DFT results

Calculations on hexagonal rubidium manganese zinc hydride (RbMnZnH6) in P-6m2 with r²SCAN yield an electrons per atom (filled shells, Rb 4p) of 6.0, a band centre from the valence band top (filled shells, Rb 4p) of -11.83 eV, an electrons per atom (filled shells, Mn 3d) of 5.9, a band centre from the valence band top (filled shells, Mn 3d) of -2.61 eV, an electrons per atom (filled shells, Zn 3d) of 10 and a band centre from the valence band top (filled shells, Zn 3d) of -7.56 eV.

With r²SCAN+SOC, we obtain for holes in the valence band of monoclinic ordered SnTe0.2S0.8 in C2/m (remark: The undoped crystal's own electrons and holes change the coefficient by 10 μV/K or more up to 10¹⁹ per cm³ at 300 K, up to 10¹⁹ at 600 K and up to 10²⁰ at 900 K, and the second set's often at heavier doping and lower temperature too. Those values hang on the gap, and on giving electrons and holes the same relaxation time. r2SCAN can close a real gap. HSE06 gives these bands no gap) a highest power factor over relaxation time (with a coefficient of at least 100 microvolt per K, 600 K) of 19 ×10¹⁰ W/(m K² s).

With r²SCAN, we obtain for orthorhombic intermetallic Ca2Au3Zn in Pmm2 a field gradient Vzz (Zn) of 8.93 ×10²¹ V/m², a field gradient's asymmetry (Zn) of 0.08, a quadrupole coupling size (Zn) of 26.4 MHz and a highest NQR line (Zn) of 7.89 MHz.

Calculations on tetragonal intermetallic MgAu3Zn2 in P4/mmm with r²SCAN yield a states at the Fermi level of 0.23 per eV per atom.

Calculations on tetragonal lanthanum cobalt iridium phosphide (La2CoIr3P4) in P-4m2 with r²SCAN yield a sizes of spin moments (with spin-orbit coupling, Co) of 1.35 μB.

Calculations on the (021) surface of monoclinic indium titanium sulfide (In2TiS5) in C2/m with r²SCAN+rVV10 yield a surface energy of 0.5 J/m2.

Calculations on the Mg_{Hf}–Ta_{Hf} complex in m-HfO2 with HSE (remark: shallow levels aren't counted) yield a lowest stable charge of -3 e.

Calculations on monoclinic intermetallic La5Ru2(100) surface in C2/c (top layer La, then Ru) with r²SCAN yield a surface energy of 0.7 J/m2.

Calculations on triclinic C6H14P4O4Te2 in P-1 with HSE06+D3(BJ) yield a calculated band gap of 1.1 eV.

Calculations on BaAl2O4 in P6322 with PET-OMAD-S (machine-learned potential) yield a volume of 15 Å³/atom. Experimentally, BaAl2O4 (P6322) has a volume of 14.88 Å³/atom (diffraction).

Calculations on rhombohedral intermetallic CoPd3 in R-3m with r²SCAN yield a site moments (Co) of 2.26 μB. In the lab, CoPd3 (phase not stated) shows an ordered moment of 1.92 μB (for Co, neutron diffraction).

With r²SCAN, we obtain for monoclinic Cu2CdGeSe3S(010) surface in Cm (top layer CdGeSeS, then CuSe) a work function of 5.2 eV.

Calculations on Sr3Cu6Ga5 in Immm with r²SCAN yield a reflectance (450 nm) of 50 %, a reflectance (550 nm) of 61 %, a reflectance (633 nm) of 62 % and a reflectance (650 nm) of 63 %.

With r²SCAN, we obtain for tetragonal intermetallic TbFe8Al4(310) surface in I4/mmm a surface energy of 2.0 J/m2.

Calculations on trigonal CaMnTeO6 in P312 (T = 300 K) with r²SCAN+U yield a cubic forces at classical thermal displacements percent of harmonic of 13, a four phonon percent of heat carrying phonons scattering of 4 and a tunnelling percent of conductivity of 1.

Calculations on trigonal cesium plutonium chloride (CsPuCl6) in P-31c with r²SCAN+rVV10 yield a hole mass (in the ab plane) of 22 m_e and a hole mass (along c) of 7.4 m_e.

Calculations on orthorhombic Zn2SiAs3 in Imm2 with r²SCAN yield a shear modulus of 36.2 GPa, a Young's modulus of 92.8 GPa, a Poisson ratio of 0.28, a density of 4.93 g/cm³, a hydrostatic bulk modulus of 70.4 GPa and a universal anisotropy index of 0.82.

With r²SCAN+rVV10 with HSE06 band edges, we obtain for a F_{Se} center in monoclinic ordered CuAlTe1.5Se0.5 in C2 (under the most favorable growth conditions for the defect) a formation energy with Fermi level in mid gap of 2.69 eV.

With r²SCAN+rVV10, we obtain for rhombohedral NaPbSI in R3m an electron mass (in the ab plane) of 0.52 m_e and an electron mass (along c) of 0.41 m_e.

Calculations on Ag2Te3 in Fdd2 with GGA-PBEsol yield an elastic Debye temperature of 126.5 K.

Calculations on trigonal ordered Ba0.5Sr0.5Fe2O4(10-10) surface in P-31m (top layer BaSrO2, then Fe2O3, from the bulk band edges) with HSE yield a surface ionization energy of 5.6 eV.

Calculations on rhombohedral intermetallic Zr2Nb3Re(01-15) surface in R-3m with r²SCAN yield a surface energy of 2.4 J/m2.

With DD-RSH-CAM, we obtain for a Sn_{i} center in cubic perovskite BaSnO3 (remark: further charges may be stable) a transition level above valence band (+1/0) of 3.70 eV and a transition level below conduction band (+1/0) of 0.00 eV.

Calculations on monoclinic calcium hafnium tantalum nitride (Ca3Hf2TaN6) in C2/m with r²SCAN yield a states at the Fermi level of 0.15 per eV per atom.

Calculations on CdAlSbTe in Pca21 with r²SCANh yield a volume of 32 Å³/atom.

Calculations on orthorhombic calcium lanthanum silver sulfide (CaLaAgS3) in Cmcm with r²SCAN yield a distance to the next valence band of 0.04 eV.

Calculations on Ba5Bi2O2 in P4/mmm with r²SCAN+rVV10 yield an energy above hull of 42 meV/atom, a cohesive energy of 4.37 eV/atom, a density of 6.19 g/cm³ and a formation energy with spin-orbit coupling of -1.921 eV/atom.

With r²SCAN, we obtain for the (130) surface of orthorhombic barium copper silicide (BaCu6Si2) in Cmcm (remark: perhaps lowered by a distortion) a surface energy of 1.1 J/m2.

Calculations on NbP (001) [I41md] deposited on BaTiO3 (110) [P4mm] with r²SCAN+rVV10 with HSE06 band edges (remark: this method failed a lab check: a barrier's change between two metals on one substrate) yield an electron barrier of 0.0376 eV and a hole barrier of 3.25 eV.

Calculations on orthorhombic RbPSe3 in Immm with MS2 yield a volume of 32 Å³/atom. In the lab, RbPSe3 (P3121) shows a volume of 29.22 Å³/atom (100 K, diffraction).

With r²SCAN+rVV10 shifted to the HSE06 gap, we obtain for orthorhombic cesium tin oxide (Cs2Sn2O3) in Pnma a refractive index at long wavelengths of 1.96, an electronic permittivity of 3.86, a refractive index at 589 nm of 2.06, a birefringence at long wavelengths of 0.064, a birefringence at 589 nm of 0.087 and a Abbe number of 13.

With r²SCAN+U, we obtain for trigonal NiFe2SiO6 in P-3 a density of 4.23 g/cm³ and an energy above competing phases of 56 meV/atom.